{"formula": "K3SbTe3 (P213, Z = 4, diffraction)", "source": "measured", "unit cell volume [Å³]": 1123}
{"formula": "YSnF7 (P21, 18 atoms per cell, 293 K, diffraction)", "source": "measured", "unit cell volume [Å³]": 259.8}
{"formula": "CsBi3Se5 (Pnma, 36 atoms per cell, 293 K, diffraction)", "source": "measured", "unit cell volume [Å³]": 1183}
{"formula": "Ti2AlN (H phase, P63/mmc, Z = 2, 298 K)", "source": "measured", "unit cell volume [Å³]": 105.3}